Calculated properties

MgCr₂O₄ (magnesium chromium oxide) (Cmcm)
functional: PBE0
calculated least direct gap: 5.02 eV
experiment: MgCr2O4 (Fd-3m): band gap = 2.98 eV (nanostructure)